Computed values

| Crystal | Space group | experiment | Method | Bulk modulus [GPa] |
|---|---|---|---|---|
| AsIn | - | bulk modulus = 57.9 GPa (from measured elastic constants) | optB88-vdW | 50 |
| LaO4P | P21/c | bulk modulus = 125 GPa (single crystal, high-pressure single-crystal X-ray diffraction) | r²SCAN | 116 |
| SSc4Se3 | R-3m | - | r²SCAN | 91 |
| Ca2CoGe4Ni3 | P-4m2 | - | r²SCAN | 104 |
| CaAg2GeSe4 | I222 | - | r²SCAN+rVV10 | 41 |
| Cs2Li2TiTe4 | C222 | - | r²SCAN+rVV10 | 16 |
| Ba5SrSb4 | C2/m | - | r²SCAN+rVV10 | 27 |
| lacunar spinel AlS8V4 | F-43m | - | r²SCAN | 81 |
| kermesite (Sb2OS2) | P-1 | - | r²SCAN+rVV10 | 25 |
| In2MoO6 | P321 | - | r²SCAN | 163 |
| BBrCd2ClKO3 | R3 | - | Hartree-Fock | 24 |
| BiInNa2 | Fm-3m | - | r²SCAN+rVV10 | 28 |
| FeLa2Ru2Si6Y | C2 | - | PET-OMat-S (machine-learned potential) | 114 |
| Cu5MgS3Te3 | P3m1 | - | MACE-MPA-0 (machine-learned potential) | 52 |
| Mo2PtTi3 | P4/mmm | - | EAM (force field) | 174 |
| NaAgS5 | P2/c | - | r²SCAN | 18 |
| CaHfPd2 | P4/mmm | - | r²SCAN | 88 |
| Al4GaSb5 | Imm2 | - | r²SCAN+rVV10 | 57 |
| Bi2MgPb2 | Cmc21 | - | r²SCAN+rVV10 | 31 |
| La3Ag2Zn2Si4 | Immm | - | r²SCAN | 85 |
| Br2Tc | C2/m | - | r²SCAN+rVV10 | 21 |
| CrTi2Se4 | C2/m | - | r²SCAN | 66 |
| Ge4Sc9Si12W11 | Pm | - | r²SCAN | 177 |
| CoMgScY | P4mm | - | r²SCAN | 58 |